3C-CSi, +2.4% uniaxial strain along [110]
functional: PBE
hole conductivity effective mass (directional harmonic mean): 0.493 m₀
E_strained − E_unstrained: 8.258 meV/atom
σ (uniaxial, tension positive): 10.36 GPa
observed: unstrained CSi (3C, F-43m): hole mass 0.45 m_e

TlMo6S8 (space group R-3)
functional: r2SCAN
V/N: 19.7 Å^3/atom

BiMn₃Na₃P₂ (space group Pmmn)
functional: r2SCAN+rVV10
ρ: 4.49 g/cm³
cohesive energy: 3.15 eV per atom

Bi₂GeTe₄ (space group R3̄m)
functional: r2SCAN+rVV10
static dielectric constant ε_0: 420.5

Si₂Sr (space group R3̄m)
functional: r2SCAN
remark: without LO-TO splitting
highest phonon wavenumber at q = 0 (without LO–TO splitting): 403 cm-1

BaGePt₃ (space group P4/nmm)
functional: r2SCAN
ρ: 12.94 g/cm³
cohesive energy: 5.31 eV per atom
N(E_F): 0.29 per eV per atom

ZB AsGa
functional: PBE+D3
V/N: 23.8 Å^3/atom
observed: volume 22.59 Å³/atom (diffraction)

BiInN₃Sc (space group I4mm), on the lattice of YScInN3
functional: r2SCAN
mean nearest-neighbor separation: 2.241 Å
mean Bi-site bond distance (CN = 6): 2.384 Å